DFT results

tetragonal MgHfZrAg [P4mm, #99] by r²SCAN+SOC → calculated band gap Eg 0.00 eV
rhombohedral Al5BiSb4 [R3m, #160] by HSE06+D3 → calculated band gap Eg 1.49 eV
PtGaSi [F-43m] by DFT (PBEsol) → calculated band gap Eg 0.00 eV
orthorhombic GaPO4 (gallium(III) phosphate) [C222_1, #20] by HSE06 hybrid DFT → calculated band gap Eg 6.61 eV; vs experimental value: GaPO4 (P3121): band gap 7.1 eV
triclinic C15H12F3N3 [P-1, #2] by HSE06 hybrid DFT → calculated band gap Eg 3.16 eV
Pb3GeSe4 [Pm], Pm order by HSE06 hybrid DFT → calculated band gap Eg 0.62 eV
Hf2Pt2AlBi [I-42d] by mBJ → calculated band gap Eg 0.93 eV
rhombohedral KBaPdTaO6 [R3m, #160] by r²SCAN+rVV10 → calculated band gap Eg 1.97 eV
monoclinic Tl2Hg3S4 [C2/c, #15] by HSE06 hybrid DFT → calculated band gap Eg 2.32 eV; vs experimental value: optical gap 2.05 eV (at an unstated temperature)
rhombohedral Rh4As4SeS3 [R3, #146] by HSE06 hybrid DFT → calculated band gap Eg 1.82 eV
orthorhombic ordered Rb0.6Li0.4I [Immm, #71] by r2SCAN meta-GGA → calculated band gap Eg 4.21 eV
Pb4S3SeTe4 [P3m1] by HSEsol+SOC → calculated band gap Eg 0.00 eV
VCo3Al2 [P4/mmm] by r2SCAN meta-GGA → calculated band gap Eg 0.00 eV
monoclinic CsCoScCl6 [C2, #5] by HSE06 hybrid DFT → calculated band gap Eg 4.48 eV
monoclinic BaYCuO3 [P2/c, #13] by r2SCAN meta-GGA → calculated band gap Eg 2.47 eV
CuAu3Ag2In4Sn2 [Fmm2] by DFT (PBEsol) → calculated band gap Eg 0.00 eV